{"formula": "tetragonal CaPd2As2", "sg": "I4/mmm, no. 139", "xc": "r2SCAN+rVV10", "field gradient Vzz at As [10²¹ V/m²]": 11.85, "asymmetry η of the gradient at As": 0.00, "quadrupole resonance frequency of ⁷⁵As [MHz]": 44.5, "quadrupole coupling of ⁷⁵As [MHz]": 89.1}
{"formula": "calcite-type GaBO3", "xc": "r2SCAN+rVV10", "magnetic moment [μB per atom]": 0.0}
{"formula": "Sn3S2Se4", "sg": "R3", "case": "sheet, 1 layer", "xc": "PET-MAD-S 1.6+D3(BJ) (machine-learned potential)", "cleavage energy [J/m²]": 0.3}
{"formula": "orthorhombic ordered Sn0.5Ge0.5O2", "sg": "Cmmm, no. 65", "case": "ε_[001] = +1.5%, uniaxial", "xc": "rigid-ion Morse (force field)", "volume [Å³ per atom]": 11}
{"formula": "orthorhombic NbV2Co3Sb3", "sg": "Imm2, no. 44", "xc": "DFT (PBE)", "volume [Å³ per atom]": 17}
{"formula": "rock-salt TlBr", "sg": "Fm-3m", "xc": "DFT (PBE)", "shear modulus (Hill average) [GPa]": 6.52, "Young's modulus (Hill average) [GPa]": 17.24, "elastic constant C11 [GPa]": 34.63, "elastic constant C12 [GPa]": 7.07, "elastic constant C44 [GPa]": 3.74, "observed": "TlBr (Pm-3m): shear modulus 8.8 GPa, Young's modulus 23 GPa"}
{"formula": "olivine-type NaLuSiO4", "xc": "r2SCAN, at 300 K with vibrations", "volume at 300 K with vibrations by r2SCAN [Å³ per atom]": 12.77}
{"formula": "ZnTe grown in a hydrogen ambient (10^−1 bar, 1000 °C, anion share 0.2) with As at a doping level of 10^20.47 cm⁻³ and given a post-growth anneal at 450 °C", "xc": "VASP (PBEsol)", "log10 of the holes per cm³": 20.47, "log10 of the solubility per cm³": 20.49, "supersaturation [eV]": -0.0149}
{"formula": "monoclinic TlCl3", "sg": "C2/m, no. 12", "xc": "a symmetry test for polarity (on r2SCAN+rVV10's structure)", "ideal switching field [MV/cm]": 0.0}
{"formula": "1T-HfSe2", "sg": "P-3m1", "case": "sheet, 2 layers", "xc": "PBE+D3(BJ)", "remark": "doubtful", "hole mass (harmonic mean over directions) [m_e]": 0.178}
{"formula": "CsPt2S3", "sg": "R-3m", "xc": "DFT (PBE)", "density [g/cm³]": 6.38, "energy above competing phases [meV/atom]": -48, "cohesive energy [eV/atom]": 4.21}
{"formula": "cubic K2LiAgF6", "sg": "Fm-3m, no. 225", "xc": "DFT (r2SCAN)", "formation energy [eV per atom]": -2.4}
{"formula": "cubic Ba3WO6", "sg": "Fm-3m, no. 225", "xc": "DFT (r2SCAN)", "electronic permittivity by r2SCAN": 4.19}
{"formula": "orthorhombic Fe2CrO4", "sg": "Imma, no. 74", "case": "start: HSE06", "xc": "G₀W₀@HSE06", "band gap by G0W0 from HSE06 [eV]": 1.90, "least direct gap within one spin by G0W0 from HSE06 [eV]": 3.36, "splitting of the conduction edge between the spins by G0W0 from HSE06 [eV]": 1.77, "splitting of the valence edge between the spins by G0W0 from HSE06 [eV]": 1.46}
{"formula": "α-Mg3Sb2", "xc": "PET-OMat-S (machine-learned potential)", "formation energy [eV per atom]": -0.4, "observed": "formation enthalpy -68.1 kcal/mol"}
{"formula": "monoclinic Li2MgSnSe4", "sg": "Pc, no. 7", "xc": "hybrid DFT (HSE06)", "theoretical least direct gap [eV]": 2.88, "observed": "Li2MgSnSe4 (orthorhombic diamond-like, Pmn21): band gap 2.62 eV (powder, 300 K, UV-vis-NIR diffuse reflectance)"}